Simulation summary

HSE run on monoclinic TlLuBeF6 (P21/m, monoclinic) finished: calculated least direct gap = 6.81 eV, calculated band gap with spin-orbit coupling = 6.31 eV, calculated least direct gap with spin-orbit coupling = 6.47 eV
HSE run on monoclinic BiMnSe2I (C2/m, monoclinic) finished: calculated least direct gap = 2.18 eV, calculated band gap with spin-orbit coupling = 1.58 eV
HSE run on triclinic GaC5NH5I3 (P-1, triclinic) finished: calculated least direct gap = 3.87 eV, calculated band gap with spin-orbit coupling = 3.66 eV, calculated least direct gap with spin-orbit coupling = 3.68 eV
HSE run on rhombohedral NiAl2SiO6 (R3, rhombohedral) finished: calculated least direct gap = 6.26 eV, density = 4.64 g/cm³, energy above competing phases = 115 meV/atom
HSE run on monoclinic MnV3O8 (C2, monoclinic) finished: calculated least direct gap = 2.27 eV
r2SCAN+rVV10 run on monoclinic In2Se5 (C2/c, monoclinic) finished: calculated least direct gap = 1.45 eV
r2SCAN+rVV10 run on orthorhombic La2CuScS5 (Pnma, orthorhombic), non-spin-polarized finished: calculated least direct gap = 0.43 eV
r²SCAN run on orthorhombic Ca2Mg(CO3)3 (P212121, orthorhombic) finished: calculated least direct gap = 5.76 eV
HSE run on monoclinic CaAsS3 (P21/c, monoclinic) finished: calculated least direct gap = 3.29 eV, calculated band gap with spin-orbit coupling = 3.13 eV
r2SCAN+U+rVV10 run on rhombohedral Na3Li3CoBr8 (R-3m, rhombohedral) finished: calculated least direct gap = 2.96 eV
HSE run on Bi2NiF8 (C2/m) finished: calculated least direct gap = 5.50 eV, calculated band gap with spin-orbit coupling = 5.19 eV
HSE run on Cu2HgGeSe2S2 (C2) finished: calculated least direct gap = 0.79 eV
HSE run on Mg3MnTe4 (P-3m1) finished: calculated least direct gap = 1.73 eV, calculated band gap with spin-orbit coupling = 1.37 eV
HSE run on orthorhombic Cd2AsCl (Pmma, orthorhombic) finished: calculated least direct gap = 1.87 eV, calculated band gap with spin-orbit coupling = 1.67 eV
HSE run on monoclinic LuYO2(O2) (Cm, monoclinic) finished: calculated least direct gap = 5.93 eV
HSE run on monoclinic CsSrPS4 (P21/m, monoclinic) finished: calculated least direct gap = 3.63 eV, calculated band gap with spin-orbit coupling = 3.61 eV
HSE run on triclinic MgMn4Si8O22 (P1, triclinic) finished: calculated least direct gap = 1.96 eV
HSE run on matlockite-type BiOBr finished: calculated least direct gap = 3.42 eV, calculated band gap with spin-orbit coupling = 2.77 eV; vs observed: smallest direct gap 3.0 eV (293 K, optical absorption), band gap 2.87 eV
HSE run on triclinic Ag2CdGeTe3Se (P1, triclinic) finished: calculated least direct gap = 0.87 eV, calculated band gap with spin-orbit coupling = 0.68 eV
HSE run on tetragonal Tl3ZnBr5 (I4/mcm, tetragonal) finished: calculated least direct gap = 3.69 eV, calculated band gap with spin-orbit coupling = 3.36 eV, calculated least direct gap with spin-orbit coupling = 3.36 eV
HSE run on monoclinic Tl2Fe(CO3)2 (C2/m, monoclinic) finished: calculated least direct gap = 3.08 eV, calculated band gap with spin-orbit coupling = 2.78 eV
HSE run on cubic BiMn3O8 (P4332, cubic) finished: calculated least direct gap = 2.02 eV, calculated band gap with spin-orbit coupling = 1.60 eV
HSE run on orthorhombic CsAlTiO4 (Imm2, orthorhombic) finished: calculated least direct gap = 5.84 eV, calculated band gap with spin-orbit coupling = 5.79 eV
HSEsol run on tetragonal In2AlAs3 (I-4m2, tetragonal) finished: calculated least direct gap = 1.13 eV, calculated band gap with spin-orbit coupling = 1.01 eV, density = 5.17 g/cm³, energy above competing phases = 12 meV/atom
HSE run on La2ZnPdO6 (R-3) finished: calculated least direct gap = 3.05 eV, calculated band gap with spin-orbit coupling = 3.05 eV
HSE run on tetragonal C4H6FN3Zn (I-42d, tetragonal) finished: calculated least direct gap = 6.30 eV, calculated band gap with spin-orbit coupling = 6.30 eV
SCAN run on orthorhombic perovskite BaZrS3 finished: calculated least direct gap = 1.37 eV; vs observed: band gap 1.81 eV (distorted perovskite, ceramic, 300 K, photoluminescence)
HSE run on C10H14O4 (C2) finished: calculated least direct gap = 7.58 eV, calculated band gap with spin-orbit coupling = 7.58 eV
HSE run on V7O13 (P-1) finished: calculated least direct gap = 0.48 eV
HSE run on orthorhombic Rb3Sn2Br4Cl3 (Imm2, orthorhombic) finished: calculated least direct gap = 2.20 eV, calculated band gap with spin-orbit coupling = 1.99 eV, calculated least direct gap with spin-orbit coupling = 1.99 eV
HSE run on rhombohedral Cs2Sr(SeO3)2 (R-3m, rhombohedral) finished: calculated least direct gap = 5.85 eV, calculated band gap with spin-orbit coupling = 5.74 eV
HSE run on RbUS4 (C2/c) finished: calculated least direct gap = 1.85 eV